Simulation summary

[r2SCAN meta-GGA] Mn5Si2P [#140]: volume = 13 Å^3/atom
[GFN1-xTB (tight binding)] InGa2P3 [#156]: volume = 23 Å^3/atom
[r2SCAN meta-GGA] CoFe3P8 [#10]: volume = 13 Å^3/atom
[r2SCAN+rVV10] Lu6PtCl10 [P-1]: volume = 26 Å^3/atom
[PET-OMAD-S (machine-learned potential)] AlBN2 [P-4m2], -1% biaxial strain in the (110) plane: volume = 8 Å^3/atom
[r2SCAN+rVV10] Ca2PtZnGe2 [P-6m2]: volume = 22 Å^3/atom
[DFT (PBE)] Pb2MgTeO6 [Fm-3m]: volume = 13 Å^3/atom [experiment: volume = 12.72 Å³/atom (diffraction)]
[r2SCAN meta-GGA] GaPd4NiAs [#123]: volume = 15 Å^3/atom